Calculated properties

Within r2SCAN+rVV10, C$_{3}$H$_{4}$CuN$_{3}$S [P2$_{1}$/c, No. 14] is found to have a mean phonon frequency (Cu) of 126 cm-1, a mean phonon frequency (C) of 844 cm-1, a mean phonon frequency (N) of 751 cm-1, a mean phonon frequency (H) of 1657 cm-1 and a mean phonon frequency (S) of 290 cm-1.
VCoNiZn [P4mm, No. 99] was studied in r2SCAN, where its field gradient Vzz (V) equals 2.62 ×10²¹ V/m², its field gradient's asymmetry (V) equals 0.00, its quadrupole coupling size (V) equals 3.29 MHz, its highest NQR line (V) equals 0.705 MHz, its field gradient Vzz (Co) equals 0.38 ×10²¹ V/m² and its field gradient's asymmetry (Co) equals 0.00.
Within r2SCAN+rVV10, NaAgBiCl6 [C2/c] is found to have a volume of 26 Å³ per atom.
FrInBi$_{2}$ [C2/c, No. 15] was studied in r2SCAN+rVV10, where its electrons per atom (filled shells, In 5s) equals 1.2, its band centre from the Fermi level (filled shells, In 5s) equals -5.44 eV, its electrons per atom (filled shells, In 5p) equals 1.9, its electrons per atom (filled shells, Bi 6s) equals 1.8, its band centre from the Fermi level (filled shells, Bi 6s) equals -10.80 eV and its electrons per atom (filled shells, Bi 6p) equals 3.5.
Within PBEsol, HfNI [P4/nmm, No. 129] is found to have a theoretical smallest direct gap of 2.116 eV.
Within r2SCAN+rVV10 with HSE06 band edges, Si(110) [Fd$\bar{3}$m] on ZrSe$_{3}$(001) [P2$_{1}$/m] is found to have a valence offset (film less substrate) of 0.17 eV and a conduction offset (film less substrate) of 0.34 eV.
Within HSE06, a lead substitutional on tantalum in TaMoN [P4/nmm, No. 129] (1 out of 8) is found to have a density of states within about 0.4 eV of the Fermi level of 0.253 states/eV per atom.
Within r2SCAN, Zr2VPdN [P4/mmm] is found to have a net magnetic moment of 0.0 μB per atom.
ordered Mg$_{0.25}$Cd$_{0.5}$Zn$_{0.25}$Se [Pmm2, No. 25] was studied in PET-MAD-S 1.6+D3(BJ) (machine-learned potential), where its lowest optical phonon at the zone centre (negative if imaginary) equals 42.39 cm⁻¹, its mean lattice thermal conductivity at 300 K equals 6.375 W/(m K) and its mean lattice thermal conductivity at 300 K with a single isotope of each element equals 6.546 W/(m K).
GdPd$_{2}$Al$_{3}$ [P6/mmm, No. 191] was studied in r2SCAN, where its quadrupole coupling size (Pd) equals 20.5 MHz, its highest NQR line (Pd) equals 6.13 MHz, its field gradient Vzz (Al) equals -1.95 ×10²¹ V/m², its field gradient's asymmetry (Al) equals 0.54, its quadrupole coupling size (Al) equals 6.92 MHz and its highest NQR line (Al) equals 1.98 MHz.
MgRh$_{2}$Ir [Cmmm, No. 65] was studied in r2SCAN, where its resistivity times mean free path along worst axis equals 8.35 ×10⁻¹⁶ Ω m².
ordered Ba$_{0.5}$Sr$_{0.5}$Te$_{0.5}$Se$_{0.5}$ [R3m, No. 160] was studied in r2SCAN, where its powder d equals 1.28 pm/V, its largest d with pump and harmonic polarised alike equals 1.82 pm/V and its Miller ratio equals 0.018 pm/V.
Hf2NbIr [P4/mmm] was studied in r2SCAN, where its field gradient's asymmetry (Hf) equals 0.00, its field gradient Vzz (Nb) equals 8.16 ×10²¹ V/m² and its field gradient's asymmetry (Nb) equals 0.00.
MoPd$_{3}$ [I4/mmm, No. 139] was studied in r2SCAN, where its electrons per atom (filled shells, Mo 4d) equals 5.1, its band centre from the Fermi level (filled shells, Mo 4d) equals -2.80 eV, its electrons per atom (filled shells, Pd 4d) equals 9.2 and its band centre from the Fermi level (filled shells, Pd 4d) equals -3.55 eV.
Within GW (G0W0 from r2SCAN), SrNi4O8 [R-3m] is found to have a quasiparticle weight at valence top of 0.55 and a quasiparticle weight at conduction bottom of 0.66.
A (111) slab of Rh$_{3}$Ir [Pm$\bar{3}$m, No. 221] was studied in r2SCAN, where its surface energy equals 2.3 J/m².
SrCu$_{4}$Si$_{3}$ [P4/mmm, No. 123] was studied in r2SCAN, where its net magnetic moment equals 0.0 μB per atom.
Within r2SCAN, Ag$_{2}$MgSiSe$_{3}$S [Cm, No. 8] is found to have a powder d of 6.44 pm/V, a largest d with pump and harmonic polarised alike of 9.28 pm/V and a Miller ratio of 0.052 pm/V.
A nitrogen interstitial in LiSi$_{2}$N$_{3}$ [Cmc2$_{1}$, No. 36] was studied in HSE06 (remark: further charges may be stable), where its transition level above valence band (-1/-3) equals 4.11 eV and its transition level below conduction band (-1/-3) equals 2.39 eV.
Mg$_{8}$Ag$_{2}$In [C2/m, No. 12] was studied in r2SCAN, where its volume equals 22 Å³ per atom.
Within HSE06, Ba$_{2}$H$_{2}$O$_{2}$ClBr [P3m1, No. 156] (with the lattice vectors of Sr$_{2}$H$_{2}$O$_{2}$ClBr) is found to have a lowest optical phonon at the zone centre (negative if imaginary) of 36.75 cm⁻¹.
Within r2SCAN, Sr$_{6}$RhRu$_{2}$O$_{12}$ [C2/m, No. 12] is found to have a states at the Fermi level per eV per atom of its element (Sr 4d) of 0.010, a states at the Fermi level per eV per atom of its element (Rh 4d) of 0.22, a states at the Fermi level per eV per atom of its element (Ru 4d) of 0.44 and a states at the Fermi level per eV per atom of its element (O 2p) of 0.041.
Within r2SCAN+rVV10, CdSn$_{2}$O$_{2}$Br$_{2}$ [C2/m, No. 12] is found to have an energy above hull of 62 meV/atom, a cohesive energy of 3.64 eV/atom, a density of 5.73 g/cm³ and a formation energy with spin-orbit coupling of -1.215 eV/atom.
Measurements on PbZr0.4Ti0.6O3 (alloy, P4mm) find a refractive index of 2.5 (film, at 800 nm, ellipsometry). Pb$_{5}$Zr$_{2}$Ti$_{3}$O$_{15}$ [Pmm2, No. 25] was studied in r2SCAN, where its electronic permittivity equals 5.81, its refractive index equals 2.41, its birefringence equals 0.071, its reflectance below the gap equals 0.171, its electronic polarisability equals 50.4 Å³ per formula unit and its highest polar longitudinal frequency equals 818 cm-1.